Computed values

Q: What does LDA give for Ca₂SSi₃ (space group #166) (compare: mixture)?
A: The DFT-LDA atomic volume is 21.08 A^3/atom and the LDA formation energy is -0.970 eV atom⁻¹.

Experimentally, Mg2O4Si (Imma) has a volume of 9.61 Å³/atom (diffraction) and a formation enthalpy of -2147 kJ/mol (powder, 298 K, drop-solution calorimetry).
Task: estimate the LDA result for wadsleyite (Mg₂O₄Si) (space group #74) (compare: structure).
Answer: DFT-LDA atomic volume 9.34 A^3/atom and LDA formation energy -3.141 eV atom⁻¹